Compound, Symmetry, Case, expt., Method, Remark, Result
Al4CN2O, "I-42m, #121", -, -, RPA@r2SCAN, -, energy of formation -1.53 eV per atom
MgIn2Se4, R-3m, -, -, HSE06+D3, -, computed least direct gap 1.39 eV; computed band gap with spin-orbit coupling 1.26 eV; density 5.19 g/cm³; energy above competing phases -6 meV/atom
YCuGeSe3, "Cmcm, #63", -, -, r²SCAN, -, hole mass (along a) 0.38 m_e; hole mass (along c) 1.2 m_e; hole mass (along b) 41 m_e
orthorhombic SiSe2, -, -, "a = 6.003 Å (quoted from Pearson's Handbook, on the paper's own axes)", MS2, -, lattice constant a 6.567 Å; lattice constant b 9.877 Å; lattice constant c 5.936 Å
Cd3HgTe4, P-43m, -, "Cd0.75Hg0.25Te (alloy, F-43m): optical gap = 1.15 eV (film, electrodeposited as x = 0.72, annealed at 300 C with Hg loss, optical absorption)", HSE, -, computed band gap 1.08 eV
Na2Ba5Br12, "C2/m, #12", -, -, r2SCAN+rVV10, -, energy of formation -2.32 eV per atom
S dopant on the interfacial As site of the TiN(001)/In0.5Ga0.5As(001) contact, -, 1.44×10¹⁴/cm², -, HSE, an idealized interface; the same calculation in r2SCAN failed its lab check on Si and Ge, "energy relative to the main interface site (in place of As, in the interior of In0.5Ga0.5As) 1.29 eV; energy relative to the main interface site (in place of As, in the third atomic layer of In0.5Ga0.5As) 0.71 eV; energy relative to the main interface site (in place of As, in the first atomic layer of In0.5Ga0.5As) 0.00 eV"
RbTlZrS3, "P21/m, #11", -, -, r2SCAN+rVV10, -, electron mass (along b) 0.50 m_e; electron mass (at 19° from c) 11 m_e; electron mass (at 19° from the normal to the bc plane) 39 m_e
Mg2ZnN2, "I4/mmm, #139", -, -, HSE06 + SOC, -, undoped Seebeck coefficient (900 K) -238 μV/K
Mn2Pd6Pt, "C2/m, #12", -, -, r²SCAN, -, resistivity times mean free path along worst axis 15.6 ×10⁻¹⁶ Ω m²
crystalline Hf3WC4 on amorphous HfSiO4 with 7 O/nm² between them, -, -, -, r²SCAN, a learned potential made the glass; this method failed its lab check, effective work function 4.381 eV
Ni3ZnGa3, R-3m, -, -, r²SCAN, -, quadrupole coupling size (Zn) 18.4 MHz; highest NQR line (Zn) 5.51 MHz; field gradient Vzz (Ga) 8.30 ×10²¹ V/m²; field gradient's asymmetry (Ga) 0.28; quadrupole coupling size (Ga) 34.3 MHz; highest NQR line (Ga) 17.4 MHz